{"compound": "Nd3PbN", "space_group": "Pm-3m", "method": "DFT-HSE06", "remark": "doubtful: the cells may be in different spin or electronic states, so their differences needn't come from the stated change", "atomic volume [Å³/atom]": 26.8}
{"compound": "NbYF6", "space_group": "Imm2, No. 44", "method": "DFT-r2SCAN", "atomic volume [Å³/atom]": 14.7}
{"compound": "ScHf3P4", "space_group": "Pm-3m", "method": "r2SCAN+rVV10", "atomic volume [Å³/atom]": 17.8}
{"compound": "C8H8N8O7", "space_group": "P-1, No. 2", "method": "r2SCAN+rVV10", "atomic volume [Å³/atom]": 9.7}
{"compound": "ZrTiSi2Se2", "space_group": "P4mm", "method": "DFT-r2SCAN", "atomic volume [Å³/atom]": 18.1}
{"compound": "Si2.222Te0.778N4", "space_group": "P1, No. 1", "system": "random substitutional alloy", "method": "DFT-r2SCAN", "remark": "The cell didn't keep the structure that is given, since its atoms moved up to 2.0 Å from their sites and the atoms of one kind of site moved 0.86 Å together, so its values are those of a distorted form", "atomic volume [Å³/atom]": 12.1}
{"compound": "CuMg30BSe32", "space_group": "C2", "method": "HSEsol", "atomic volume [Å³/atom]": 25.2}
{"compound": "Mg4PdIn", "space_group": "I4/mcm", "method": "DFT-r2SCAN", "atomic volume [Å³/atom]": 21.3}
{"compound": "MoGe2", "space_group": "Fddd", "method": "DFT-PBEsol", "remark": "doubtful: it relaxed to a cell whose proportions differ from the given one's by over 8%", "atomic volume [Å³/atom]": 14.9, "lab value": "MoGe2 (Pnma): volume = 15.65 Å³/atom (diffraction)"}
{"compound": "AlIrCa", "space_group": "Pnma, No. 62", "method": "DFT-r2SCAN", "atomic volume [Å³/atom]": 19.2}
{"compound": "IrO2", "space_group": "Pa-3, No. 205", "method": "DFT-HSE06", "atomic volume [Å³/atom]": 9.5, "lab value": "IrO2 (P42/mnm): volume = 10.68 Å³/atom (diffraction)"}
{"compound": "Ca4NF5", "space_group": "Immm, No. 71", "method": "DFT-r2SCAN", "atomic volume [Å³/atom]": 14.9}
{"compound": "Rh3LiRb2F12", "space_group": "R-3m, No. 166", "method": "DFT-r2SCAN", "atomic volume [Å³/atom]": 15.0}
{"compound": "ordered W0.75Mo0.25O3", "space_group": "I4mm, No. 107", "system": "external pressure of 9 GPa", "method": "DFT-PBEsol", "atomic volume [Å³/atom]": 13.3}
{"compound": "ZnPd3Mn", "space_group": "Cmcm, No. 63", "method": "DFT-r2SCAN", "atomic volume [Å³/atom]": 14.5}
{"compound": "Ca3AsIBr2", "space_group": "P4/mmm", "method": "rMS-RPBEl", "atomic volume [Å³/atom]": 33.3}